First-principles data

Task: estimate the PBEsol result for Ge4Si [I4/mmm].
Answer: density 5.832 g/cm³, mean distance to the nearest neighbour 2.643 Å, lattice constant a 7.237 Å, lattice constant c 3.464 Å and mean distance from the Ge site to its 12 nearest neighbours 3.047 Å

Task: estimate the r2SCAN+rVV10 result for phosphorene on ZrNI.
Answer: binding energy 16.9 meV/Å², spacing 3.66 Å and interface dipole 0.117 eV

Task: estimate the r2SCAN+rVV10 result for BaAuSb [P-6m2].
Answer: plasma frequency 1.42 eV, rms Fermi velocity 4.30 ×10⁵ m/s, resistivity times mean free path 157 ×10⁻¹⁶ Ω m², lowest plasma frequency 0.69 eV, highest plasma frequency 1.67 eV and resistivity times mean free path along best axis 132 ×10⁻¹⁶ Ω m²

Q: What does r2SCAN+rVV10 give for Cu2ZnSnS4 [Pmn21]?
A: The computed widest gap near the Fermi level is 0.645 eV and the computed gap between filled and empty levels is 0.370 eV.

Task: estimate the r2SCAN result for RhPdGe [Pnma].
Answer: states at the Fermi level 0.47 per eV per atom

Task: estimate the PBEsol result for BaMgYTaO6 [F-43m] (remark: without LO-TO splitting).
Answer: highest zone-center phonon frequency 844 cm⁻¹

Q: What does HSE06 give for CaRhNiPb2 [I-4m2]?
A: The lowest optical phonon at the zone centre (negative if imaginary) is 49.08 cm⁻¹.

Q: What does r2SCAN give for SrMg6In6 [Immm]?
A: The nearest neighbours (In–In) is 2.94 Å, the nearest neighbours (Mg–In) is 2.99 Å and the nearest neighbours (Sr–In) is 3.45 Å.

Q: What does GW (G0W0 from r2SCAN) give for LaCoIrO6 [P312]?
A: The quasiparticle weight at valence top is 0.63 and the quasiparticle weight at conduction bottom is 0.66.

Q: What does r2SCAN+rVV10+SOC give for LuHgSn2 [P4/nmm] (remark: doubtful: it includes the strain energy of another functional's geometry)?
A: The formation energy is -0.41 eV per atom.

Q: What does HSE06 give for Co on Ge's site in Ag4HgGe2S7 [Cc] (site 4a at 0.35 0.33 0.78)?
A: The transition level above valence band (-1/-2) is 0.59 eV and the transition level below conduction band (-1/-2) is 1.03 eV.

Q: What does PBE+U give for rock-salt cobalt(II) oxide [Fm-3m]?
A: The static dielectric constant is 17.4.
Experiment gives it a static permittivity of 12.9 (single crystal, 298 K, dielectric measurement).

Q: What does r2SCAN+rVV10 give for K3PaPu2Se6 [C2/m]?
A: The magnetisation is 0.39 T and the spin polarisation at Fermi level is 100 %.

Task: estimate the rev-vdW-DF2 result for neutral Se_Te (site 2 of 2) in Pt2S2SeTe [Cm] (36-atom cell, from the pure elements) (remark: doubtful: it includes the strain energy of another functional's geometry).
Answer: formation energy -0.31 eV

Task: estimate the r2SCAN + spin-orbit coupling result for HfGeSe [P4/nmm] (remark: The undoped crystal's own electrons and holes change the coefficient by 10 μV/K or more up to 10²⁰ per cm³ at 300 K, up to 10²¹ at 600 K and up to 10²¹ at 900 K, and the second set's often at heavier doping and lower temperature too. Those values hang on the overlap, and on giving electrons and holes the same relaxation time. r2SCAN can close a real gap. HSE06 gives these bands no gap).
Answer: undoped Seebeck coefficient (600 K) 20 μV/K and undoped Seebeck coefficient (900 K) 24 μV/K

Task: estimate the r2SCAN result for Y2MnGe3 [Pmm2].
Answer: log moment slope with log volume 0.61 and hydrostatic bulk modulus 76.6 GPa

Task: estimate the r2SCAN result for ScMgAuGa [F-43m].
Answer: states at Fermi level with spin-orbit coupling 0.31 per eV per atom

Q: What does LDA give for FrInO2 [I-42d]?
A: The mean electron effective mass is 0.25 electron masses.

Task: estimate the r2SCAN result for Ni6Ge2Si [P-62m].
Answer: bulk modulus 186 GPa

Q: What does r2SCAN give for ZrPd4Pt3 [Immm]?
A: The formation energy is -0.56 eV per atom.

Task: estimate the HSE06 result for FeGe2 [P42/mnm].
Answer: computed band gap 0.22 eV
Measurements on FeGe2 (I4/mcm) find a band gap of 0 eV (metallic, no gap).

Q: What does r2SCAN give for Cs4Au2O [C2/m]?
A: The mean electron effective mass is 0.51 electron masses.

Q: What does r2SCAN give for BaCoAl4 [Pmma]?
A: The elastic constant (C44) is 46.5 GPa, the elastic constant (C55) is 30.0 GPa and the elastic constant (C66) is 70.9 GPa.

Task: estimate the MEAM (force field) result for L12 TiPd3 (+0.75% biaxial strain in the (111) plane).
Answer: volume 15.0 Å³ per atom
As measured, unstrained TiPd3 (Pm-3m) has a volume of 13.94 Å³/atom (diffraction).